Computed values

formula & symmetry & theory & bulk modulus B$_0$ [GPa] & lab value \\
\hline
Rb$_2$NaSbSe$_4$ & I-42m & r2SCAN+rVV10 & 19 & - \\
Ca2Ni3Zn & P63/mmc & r²SCAN & 86 & - \\
Ti$_6$In$_2$N & P-3m1 & r²SCAN & 119 & - \\
Sc$_2$ZrN$_3$ & I4/mmm & r²SCAN & 232 & - \\
barium molybdate & I4$_1$/amd & PBEsol & 56 & BaMoO4 (scheelite, I41/a): bulk modulus = 56 GPa (high-pressure synchrotron powder X-ray diffraction) \\
Ba2AgIn2 & C2/m & r²SCAN & 31 & - \\
MgWMn2B4 & Pmmm & SevenNet-l3i5 (machine-learned potential) & 184 & - \\
ZnFeO$_3$ & P-1 & r2SCAN+U & 168 & - \\